Simulation summary

crystal  space group  method  result  experiment
Mo1 O3 Y1  Pnma, no. 62  r2SCAN+U  net magnetization 0.00 T; FM stabilisation energy against the most favourable competing order -59 meV per magnetic atom  -
Br9 Rb3 V2  P63/mmc, no. 194  r2SCAN+U+rVV10  net magnetization 0.11 T  -
La6 Mg1 Si2  Immm, no. 71  r²SCAN  net magnetization 0.033 T; spin polarization of the density of states at the Fermi level -3 %  -
Ag4 Eu1 Sb2  R-3m, no. 166  r²SCAN  net magnetization 0.51 T; spin polarization of the density of states at the Fermi level 45 %  saturation moment per atom 0.9857 μB (trigonal CaCu4P2-type, single crystal, in a saturating field, 2 K, VSM magnetisation)
Ac1 Ir1 O6 Ra2  C2/m, no. 12  r²SCAN  net magnetization 0.14 T; spin polarization of the density of states at the Fermi level -100 %  -
ZrNbO4  I41md  r²SCAN  net magnetization 0.16 T; spin polarization of the density of states at the Fermi level 100 %  -
Ca4 O11 Ti4  P1, no. 1  r²SCAN  net magnetization 0.10 T; spin polarization of the density of states at the Fermi level 75 %  -
B2 Bi1 Ti5  I4/mcm, no. 140  r²SCAN  net magnetization 0.20 T; spin polarization of the density of states at the Fermi level -45 %  -
Ce1 Na1 O4 Ti1  P4/nmm, no. 129  r2SCAN+U  net magnetization 0.13 T  -
I1 Mg2 Na2 O6  C2/m, no. 12  r²SCAN  net magnetization 0.086 T; spin polarization of the density of states at the Fermi level 48 %  -
Cl6 K1 Na1 Np1  P-31c, no. 163  r2SCAN+U  net magnetization 0.12 T  -
Y8Pd2Au  C2/m  r²SCAN  net magnetization 0.029 T; spin polarization of the density of states at the Fermi level -3 %  -
Cr1 Fe3 Mn2 O24 P6  P1, no. 1  r2SCAN+U  net magnetization 0.43 T  -
Fe6 Ge1 Ir1  P4/mmm, no. 123  r²SCAN  net magnetization 2.02 T; spin polarization of the density of states at the Fermi level -37 %  -
PbUBr6  C2/c  r2SCAN+rVV10  net magnetization 0.079 T  -
Co4 Cr1 Zr1  F-43m, no. 216  r²SCAN  net magnetization 1.45 T; spin polarization of the density of states at the Fermi level -56 %  -
Th6Mn23-type Lu6Fe23  -  r²SCAN  net magnetization 1.49 T; spin polarization of the density of states at the Fermi level 9 %  -
Co3 Ir1  P-6m2, no. 187  r²SCAN  net magnetization 1.49 T; spin polarization of the density of states at the Fermi level -45 %  -
PaPtBe  P63/mmc  r²SCAN  net magnetization 0.043 T; spin polarization of the density of states at the Fermi level -7 %  -
Cs1 Se4 Yb3  P63/mmc, no. 194  r2SCAN+rVV10  net magnetization 0.052 T; spin polarization of the density of states at the Fermi level -100 %  -
La3N  P63/mcm  r2SCAN+rVV10  net magnetization 0.19 T; spin polarization of the density of states at the Fermi level 51 %  -
Br6 Cs2 Mg1 Pu1  Fm-3m, no. 225  r2SCAN+rVV10  net magnetization 0.20 T  -
NiPtF6  P-31c  r2SCAN+U  net magnetization 0.25 T  NiPtF6 (phase not stated): saturation moment per atom 0.138 μB (4.2 K)
Ce1 Cu1 S4 Sr1  P21/m, no. 11  r²SCAN  net magnetization 0.013 T; spin polarization of the density of states at the Fermi level 0.0 %  -
Ca4 Co1 Ni3 O24 Si8  P2, no. 3  r2SCAN+U  net magnetization 0.027 T  -
C16H12CuN4O4  C2/c, no. 15  r2SCAN+rVV10  net magnetization 0.032 T  -
Ba2 Ga2 Sr1 Zn2  R-3m, no. 166  r2SCAN+rVV10  net magnetization 0.016 T; spin polarization of the density of states at the Fermi level 49 %  -
BaMo6S8  R-3  r²SCAN  net magnetization 0.074 T; spin polarization of the density of states at the Fermi level -6 %  -
Br7 I1 V3  Cm, no. 8  r2SCAN+U+rVV10  net magnetization 0.26 T  -
V3Cr2  I4/mmm  r²SCAN  net magnetization 0.17 T; spin polarization of the density of states at the Fermi level -46 %  -
Nb1 Pu3 Rb3 S8  R-3m, no. 166  r2SCAN+rVV10  net magnetization 0.44 T  -
Fe1 Pd5 Pt6  Immm, no. 71  r²SCAN  net magnetization 0.46 T; spin polarization of the density of states at the Fermi level -30 %  -